Computed values

compound; space group; case; method; remark; result; measured
Cs3Li2CeBr8; P-3m1; -; r2SCAN+U; -; "opposite-spin valence band edge below the VBM 0.22 eV; conduction band edge splitting ΔEc between spin channels 0.86 eV"; -
stannite CuZn2InS4; I-42m; F on S's site; r2SCAN with HSE06 band edges; further charges may be stable; "(1−/1+) defect level above the top of the valence band 1.46 eV; (1−/1+) defect level below the bottom of the conduction band 0.58 eV"; -
CsAu2; Pmma; -; r2SCAN+rVV10; -; "D_calc 8.66 g/cc; energy above the convex hull of competing phases 70 meV per atom; cohesive energy Ec 2.99 eV per atom; total density of states (TDOS) at EF 0.22 per eV per atom"; -
iridarsenite (IrAs₂); -; -; BLYP; -; atomic volume 19 A^3/atom; volume = 17.34 Å³/atom (diffraction)
orthorhombic ZnAgCu₂; Cmcm; -; r2SCAN; -; "main component Vzz of the EFG tensor at Cu 0.91 ×10²¹ V/m²; quadrupole asymmetry parameter for copper 0.60; absolute value of the nuclear quadrupole coupling constant of copper 4.84 MHz; highest nuclear quadrupole resonance frequency of copper 2.56 MHz; main component Vzz of the EFG tensor at Ag -1.87 ×10²¹ V/m²; quadrupole asymmetry parameter for silver 0.21"; -
orthorhombic GaNb₄B; Cmcm; -; r2SCAN; -; net spin moment 0.0 μB/atom; -
tetragonal AgPd₅Se; P4/mmm; palladium-site manganese (12-fold site), 1 in 20; r2SCAN; -; "a-axis lattice constant 4.006 Å; lattice constant c 7.089 Å; ⟨dNN⟩ (dopant site, 12-fold coordination) 2.811 Å; ΔV/V (per-atom volumes) 0.341 %"; -
half-Heusler MgNiBi; F-43m; -; PBEsol with spin–orbit coupling; -; "temperature coefficient of resistivity at 300 K 0.36 % per K; electrical resistivity at 77 K 2.1 micro-ohm cm; ρ_wire (8 nm, 300 K, best of three axes) 23 micro-ohm cm; 300 K current-weighted mean free path of conduction electrons 11 nm; Drude scattering time τ at 300 K 16 fs; Wiedemann–Franz estimate of κe at T = 300 K 60 W/m-K"; -
tetragonal BeLiP; P4/nmm; at 300 K; r2SCAN; -; "median group speed of heat-carrying modes in the direction of poorest heat conduction 3.3 km s⁻¹; median τph (heat carriers, lowest-κ direction) 4.2 ps"; -
triclinic C₆H₁₂AgN₂O₈; P-1; +2.4% biaxial strain in the (001) plane; r2SCAN+D3(BJ); -; "a-axis lattice constant 4.775 Å; b-axis length 6.582 Å; lattice constant c 8.861 Å; D_calc 2.160 g/cc; avg. NN distance rNN 1.155 Å; d_min(N–first shell) 1.287 Å"; -
hexagonal AuCuCa₂P₂; P-6m2; -; HSE06; -; calculated bandgap energy 0.1 eV; -
cubic SnIn₄S₄; Pa-3; (100) surface plane; r2SCAN; -; surface formation energy 0.6 J/m²; -
triclinic ordered Ge₀.₁₈₇₅Si₀.₈₁₂₅; P1; -; HSE06 with spin–orbit coupling; -; "intrinsic Seebeck coefficient at 600 K -126 μV K⁻¹; intrinsic Seebeck coefficient at 900 K -40 μV K⁻¹"; -
cubic In₂Ag; Fm-3m; -; r2SCAN; -; "unscreened intraband plasma energy 8.15 eV; lowest volume plasmon energy Ep 9.98 eV; plasmonic quality factor −ε1/ε2 at 633 nm 1.6; solar absorptance at zero transmittance 18 %; luminous transmittance of a 10 nm thick film 17 %; average interband ε₂ between 800 and 2500 nm 28"; -
Tl2GaTiBr6; P-1; -; r2SCAN+U+rVV10; -; atomic volume 31 A^3/atom; -
orthorhombic La₃SrSbSe₄; Pnma; -; r2SCAN; -; formation enthalpy -2.1 eV per atom; -
tetragonal CuPtW; P4/nmm; -; HISS; -; calculated bandgap energy 0.0 eV; -
orthorhombic ZnZr₃C; Cmcm; -; r2SCAN; -; "volume-normalised absorption cross-section of a small spherical particle in water over 400–700 nm 18 μm²/μm³; volume-normalised absorption cross-section of a small spherical particle in water over 700–1350 nm 5.8 μm²/μm³"; -
monoclinic C₁₀H₆Ga₂F₄N₄; C2/m; -1.5% uniaxial strain along [001]; HSE06+D3(BJ); -; calculated bandgap energy 4.9 eV; -
HgZnS2; P-4m2; Hg vacancy, in the growth that favours it most; r2SCAN with HSE06 band edges; further charges may be stable; ΔHf (EF = E_VBM + Eg/2) 1.49 eV; -
tetragonal Al₂Ru₃Mo₅; P4/mmm; (110) surface plane; r2SCAN; -; WF 4.7 eV; -
tetragonal Ca₂P; I4₁/amd; -; PBEsol; -; formation enthalpy -0.9 eV per atom; -
orthorhombic SnSc₅; Cmmm; -; r2SCAN; -; "3d-projected local density of states at the Fermi level per eV per scandium atom 0.81; 5s-projected local density of states at the Fermi level per eV per tin atom 0.008; 5p-projected local density of states at the Fermi level per eV per tin atom 0.13"; -
monoclinic CdAg₂SiTe₃S; Cm; conduction-band electrons; HSE06 with spin–orbit coupling; -; "thermopower at 900 K for a doping level of 1e+18 cm⁻³ -439 μV K⁻¹; thermopower at 900 K for a doping level of 1e+19 cm⁻³ -255 μV K⁻¹; thermopower at 900 K for a doping level of 1e+20 cm⁻³ -135 μV K⁻¹"; -